{"formula": "ZnSiO3", "sg": "Cmme", "xc": "a hybrid's calculation of manganese's light (HSE06 ΔSCF on r2SCAN+U's structure, scaled to measurement)", "energy of Mn²⁺'s emission [eV]": 2.051}
{"formula": "CaSiF6", "sg": "R-3", "xc": "a hybrid's calculation of manganese's light (HSE06 ΔSCF on r2SCAN+U's structure, scaled to measurement)", "energy of Mn²⁺'s emission [eV]": 2.449}
{"formula": "TlCaBr3", "sg": "Cmcm", "xc": "a hybrid's calculation of manganese's light (HSE06 ΔSCF on r2SCAN+U's structure, scaled to measurement)", "energy of Mn²⁺'s emission [eV]": 2.12}
{"formula": "Ba2CaTeO6", "sg": "Fm-3m", "xc": "a hybrid's calculation of manganese's light (HSE06 ΔSCF on r2SCAN+U's structure, scaled to measurement)", "energy of Mn²⁺'s emission [eV]": 2.33}